{"compound": "GePO2F5", "space_group": "C2", "method": "an optimally tuned hybrid with spin-orbit coupling", "computed band gap E_g [eV]": 10.72}
{"compound": "villiaumite (NaF)", "method": "HSE06@PBE", "computed band gap E_g [eV]": 8.51, "observed": "band gap = 11.9 eV"}
{"compound": "cubic antiperovskite Ca3NSb", "system": "+3.6% uniaxial strain along [001]", "method": "HSE", "computed band gap E_g [eV]": 1.02}
{"compound": "Y2ScGe2", "space_group": "Immm", "method": "r²SCAN", "computed band gap E_g [eV]": 0.00}
{"compound": "SrMg2Bi2", "space_group": "P-3m1", "method": "HSE06 with spin-orbit coupling", "computed band gap E_g [eV]": 0.48}
{"compound": "KSbS2", "space_group": "C2/c", "method": "HSE", "computed band gap E_g [eV]": 2.21, "observed": "band gap = 1.67 eV (polycrystal, 300 K, database entry flagged as not calculated)"}
{"compound": "Li3MgTcO6", "space_group": "C2", "method": "HSE", "computed band gap E_g [eV]": 2.30}
{"compound": "antifluorite Rb2Te", "space_group": "Fm-3m", "system": "-3% uniaxial strain along [001], other dimensions held", "method": "HSE", "computed band gap E_g [eV]": 2.63, "observed": "unstrained Rb2Te (phase not stated): band gap = 3.3 eV"}
{"compound": "Zn3STe2", "space_group": "I-4m2", "method": "LAK", "computed band gap E_g [eV]": 1.72}
{"compound": "AlBAs2", "space_group": "R3m", "method": "B3LYP", "computed band gap E_g [eV]": 1.68}
{"compound": "Na2MnH2O", "space_group": "P21/c", "method": "HSE", "computed band gap E_g [eV]": 3.17}
{"compound": "GaInSb2", "space_group": "C222", "method": "r²SCAN", "computed band gap E_g [eV]": 0.00, "observed": "Ga0.5In0.5Sb (alloy, F-43m): band gap = 0.34 eV"}